DFT results

Within r2SCAN, Sc8P3Te3Se (R-3m) is found to have an average Sc Bader charge of 1.51 e, an average P Bader charge of -2.13 e, an average Te Bader charge of -1.40 e and an average Se Bader charge of -1.49 e. An antimony-on-lithium antisite (Sb_Li) in lithium orthoantimonate (P2/c) (site 2e at 0 0.07 0.25) was studied in r²SCAN with HSE06 band edges (remark: further charges may be stable), where its E(4+/2+) - E_VBM equals 2.38 eV and its E_CBM - E(4+/2+) equals 2.76 eV. Ir2PdZn8 (Immm) was studied in r2SCAN, where its Vzz(Pd) equals -2.08 ×10²¹ V/m², its electric field gradient asymmetry η at the palladium nucleus equals 0.53, its size of the Pd NMR quadrupolar coupling CQ equals 33.2 MHz and its highest nuclear quadrupole resonance frequency of palladium equals 9.48 MHz. Within r2SCAN, Sc4GePTe2 (P2/m) is found to have a total DOS at the Fermi energy calculated with SOC of 0.33 per eV per atom. HfS3 (P21/m) was studied in r²SCAN+rVV10 shifted to the HSE06 gap, where its RI (λ = 589 nm, ⊥ ab plane) equals 2.69, its refractive index along the b axis at 589 nm equals 3.02 and its refractive index at 589 nm for light polarized along a equals 3.04. Within PBEsol+DMFT at 600 K, paramagnetic, Ti2Si2O7 (C2/m) (double counting: following, bands: pbesol, kelvin: 600) is found to have a DMFT band gap in the paramagnetic phase of 1.6 eV, a largest long-lived local moment of the paramagnet along a single axis from dynamical mean-field theory of 0.98 μ_B and a largest instantaneous local magnetic moment along one axis from DMFT of 1.29 μ_B. Within GW (G0W0@r²SCAN), potassium triniobate (P21/m) (start: r²SCAN) is found to have a computed band-gap energy of 5.48 eV. As measured, KNb3O8 (Cmcm) has a band gap of 3.7 eV (powder). FrCuAlF6 (Imma) was studied in r2SCAN, where its largest spin magnetic moment in an atom-centered sphere equals 0.78 μ_B, its splitting between spin-up and spin-down bands averaged over the top 1 eV of filled states equals 0.004 eV, its average spin splitting in the lowest 1 eV of unoccupied states equals 0.006 eV and its energy by which the best altermagnetic configuration is favored over the best non-altermagnetic one equals -0.1 meV per magnetic atom. Within r2SCAN, VMo6 (R-3m) is found to have an average volume of vanadium atoms by Bader partitioning of 10.8 Å³ and an average volume of molybdenum atoms by Bader partitioning of 16.0 Å³. Within r2SCAN, Ca2Ag4InAl3 (P-4m2) is found to have a σ_abs/V for a small spherical nanoparticle in water at λ = 400–700 nm of 30 μm²/μm³ and a σ_abs/V for a small spherical nanoparticle in water at λ = 700–1350 nm of 4.0 μm²/μm³. LaRhGe (Pnma) was studied in r2SCAN, where its volume per atom equals 20.4 Å3/atom. Tl4CaMn3F12 (Im-3m) was studied in r²SCAN+U shifted to the HSE06 gap, where its energy at which direct absorption first reaches 10 per micrometre equals 5.89 eV, its direct absorption coefficient at 589 nm equals 0.00 per μm and its photovoltaic efficiency limit of a 0.5 μm film from direct optical transitions equals 0.0 %. Within r2SCAN, La2CoCuGe4 (Amm2) is found to have a Vzz(Co) of -1.00 ×10²¹ V/m², an electric field gradient asymmetry η at the cobalt nucleus of 0.40, a size of the Co NMR quadrupolar coupling CQ of 10.1 MHz, a highest nuclear quadrupole resonance frequency of cobalt of 2.14 MHz, a Vzz(Cu) of -0.50 ×10²¹ V/m² and an electric field gradient asymmetry η at the copper nucleus of 0.47. CoFeO(PO4) (Pnma) was studied in HSE06, where its computed band-gap energy equals 3.20 eV. La12Pd5In (Immm) was studied in r2SCAN, where its average La Bader charge equals 0.88 e, its average Pd Bader charge equals -1.72 e and its average In Bader charge equals -1.95 e. double perovskite Sr2CeIrO6 was studied in r2SCAN, where its Vzz(Sr) equals -4.00 ×10²¹ V/m², its electric field gradient asymmetry η at the strontium nucleus equals 0.58, its size of the Sr NMR quadrupolar coupling CQ equals 29.5 MHz and its highest nuclear quadrupole resonance frequency of strontium equals 4.78 MHz.